Reported measurements

Task: give the experimental result for CuN3 (I41/a, 32 atoms per cell).
Answer: unit-cell volume 418 Å³

Task: give the experimental result for Na (A1, Fm-3m, 4 atoms per cell, incomplete transformation by working at -253 C).
Answer: unit-cell volume 153 Å³

Task: give the experimental result for U4Te3O4 (I4/mmm, 22 atoms per cell, single crystal, single-crystal X-ray diffraction).
Answer: unit-cell volume 443 Å³

Task: give the experimental result for LaTaO4 (Cmc21, 24 atoms per cell, diffraction).
Answer: unit-cell volume 327 Å³

Task: give the experimental result for Sb2Te3 (tetradymite, R-3m, hexagonal axes, Z = 3, 298 K).
Answer: unit-cell volume 474 Å³

Q: What unit-cell volume has been measured for LiHoS2 (R-3m, hexagonal axes, Z = 3)?
A: 243 Å³.

Q: What unit-cell volume has been measured for Na3OCl (Pm-3m, 5 atoms per cell, 295 K, powder X-ray diffraction)?
A: 91 Å³.

Q: What unit-cell volume has been measured for SnO (P4/nmm, Z = 2)?
A: 70 Å³.

Task: give the experimental result for MnO (Fm-3m, Z = 4, diffraction).
Answer: unit-cell volume 88 Å³

Task: give the experimental result for Ba17Ho16Zn8Pt4O57 (I4/m, Z = 2, diffraction).
Answer: unit-cell volume 2980 Å³

Q: What unit-cell volume has been measured for SrH4N2 (I41/amd, Z = 4, diffraction)?
A: 324 Å³.

Task: give the experimental result for C6H9O4N5 (P-1, 48 atoms per cell, 298 K, diffraction).
Answer: unit-cell volume 451 Å³

Q: What unit-cell volume has been measured for ZrPtGa (P-62c, Z = 6, X-ray diffraction)?
A: 312 Å³.

Task: give the experimental result for C8H11N5 (P-1, 48 atoms per cell, 173 K, diffraction).
Answer: unit-cell volume 459 Å³

Q: What unit-cell volume has been measured for Ca3Al2Si3O12 (Ia-3d, 160 atoms per cell, 293 K, diffraction)?
A: 1660 Å³.

Task: give the experimental result for TlPbI3 (Cmcm, 20 atoms per cell, 295 K, powder X-ray diffraction).
Answer: unit-cell volume 812 Å³

Q: What unit-cell volume has been measured for C5H5O3 (P-1, 26 atoms per cell, 296 K, diffraction)?
A: 242 Å³.

Q: What unit-cell volume has been measured for Na2ZnSn2S6 (Fdd2, Z = 8, 293 K, diffraction)?
A: 2220 Å³.

Task: give the experimental result for TiPbO3 (P4mm, 5 atoms per cell, 300 K, synchrotron powder XRD).
Answer: unit-cell volume 63 Å³

Q: What unit-cell volume has been measured for Ni2Ge (NiAs type, P63/mmc, Z = 2, composition may deviate from nominal)?
A: 68 Å³.

Q: What unit-cell volume has been measured for C3H4O4N6 (Pna21, Z = 4, 150 K, diffraction)?
A: 652 Å³.

Task: give the experimental result for CsGdSiS4 (P212121, 28 atoms per cell, powder XRD refinement).
Answer: unit-cell volume 752 Å³

Task: give the experimental result for MoC (α, cubic, Fm-3m, 8 atoms per cell).
Answer: unit-cell volume 78 Å³

Task: give the experimental result for PtMnSb (C1_b half-Heusler, F-43m, 12 atoms per cell, 298 K).
Answer: unit-cell volume 238 Å³